Ba6Ge2NF in No. 225 by r2SCAN+rVV10 => formation energy from the elements -1.19 eV atom⁻¹
high-temperature clinoenstatite (magnesium metasilicate) in No. 15, Cl substituting for O, at (0.12, 0.25, 0.16), Wyckoff 8f by r2SCAN with HSE06 band edges (remark: further charges may be stable) => (+/-) level relative to the valence band maximum 5.32 eV, (+/-) level's depth below the conduction band minimum 1.26 eV
Cs8Hf2Zr2Ti11GeO35Te in No. 1 by DFT-r2SCAN => density 4.41 g cm⁻³, decomposition energy (negative if stable) 39 meV per atom, cohesive energy per atom 6.14 eV atom⁻¹
pyrite-type magnesium peroxide, C substituting for O by DD-RSH-CAM => (2+/+) level relative to the valence band maximum 1.93 eV, (2+/+) level's depth below the conduction band minimum 7.35 eV
Sc2SbTe in No. 166 by rSCAN => calculated E_gap 0.00 eV
Sc2Ir5SiB2 in P4/mbm, (311) surface, ending in B over ScIr by DFT-r2SCAN => work function φ 4.49 eV
Rb2KInF6 in I4/m by DFT-r2SCAN => formation energy from the elements -2.99 eV atom⁻¹
RhF3 in R-3c by AM05 => volume 11.6 Å³/atom; vs experimental value: volume = 11.64 Å³/atom (diffraction)